First-principles data

DFT-r2SCAN gives Pu3Pb (space group Pm-3m) a cell volume per atom of 27.9 Å^3/atom. In experiments on it, the volume is 26.57 Å³/atom (diffraction).
DFT-r2SCAN predicts that Ta2Ni9Ge (space group P4/mmm) has a theoretical Eg of 0.00 eV.
r²SCAN+rVV10 predicts that AgSH (space group Aem2) has a H–S nearest-neighbor distance of 1.35 Å and an Ag–S nearest-neighbor distance of 2.38 Å.
DFT-r2SCAN gives Zr2NiPt9 (space group P4/mmm) a cell volume per atom of 15.7 Å^3/atom.
DFT-r2SCAN predicts that Zr2Ir2Ga (space group Immm) has a worst-axis resistivity scaling figure of merit ρ0 × λ of 18.3 ×10⁻¹⁶ Ω m².
r²SCAN with HSE06 band edges gives a Mg substitutional on Cu in CuAlTeS (space group Cc) (in the growth environment that most promotes this defect) (remark: further charges may be stable) an E_form (EF at midgap) of 1.07 eV.
DFT-r2SCAN predicts that Ca3FeN3 (space group P63/m) (at 300 kelvin) has a frequency at 50% cumulative lattice thermal conductivity of 75 1/cm and a frequency at 90% cumulative lattice thermal conductivity of 175 1/cm.
r²SCAN+rVV10 gives the 189Os Mössbauer spectrum of Rb3Os2Br9 (space group P63/mmc) an Os IS (vs. 189Ir source) of 1.70 mm/s.
DFT-r2SCAN gives HfNiRu2B (space group P4/mmm) a magnetic moment of 0.19 μ_B/atom.
DFT-r2SCAN predicts that the 193Ir Mössbauer spectrum of La6CoRh2Ir (space group R3) has a chemical isomer shift of Ir relative to iridium metal of 3.34 mm/s.
r²SCAN+U+rVV10 predicts that Co(BF4)2 (space group C2/c) has a mean Co on-site force constant of 193 N/m, a mean B on-site force constant of 590 N/m and a mean F on-site force constant of 236 N/m.
DFT-r2SCAN gives ZnBeS2 (space group Cm) a stiffness coefficient c44 of 45.7 GPa, a stiffness coefficient c55 of 54.9 GPa, a stiffness coefficient c66 of 41.3 GPa, a stiffness coefficient c15 of 15.6 GPa, a stiffness coefficient c25 of -5.8 GPa and a stiffness coefficient c35 of -4.0 GPa.